Values from experiment

Researchers measured U2N2P (Ce2O2S type, P-3m1, Z = 1, neutron diffraction) and found that its volume of the unit cell is 82.7 Å³, or 16.54 Å³ per atom.
Researchers measured C3H12O4N2 (P-1, 42 atoms per cell, 296 K, diffraction) and found that its volume of the unit cell is 339.4 Å³, or 8.08 Å³ per atom.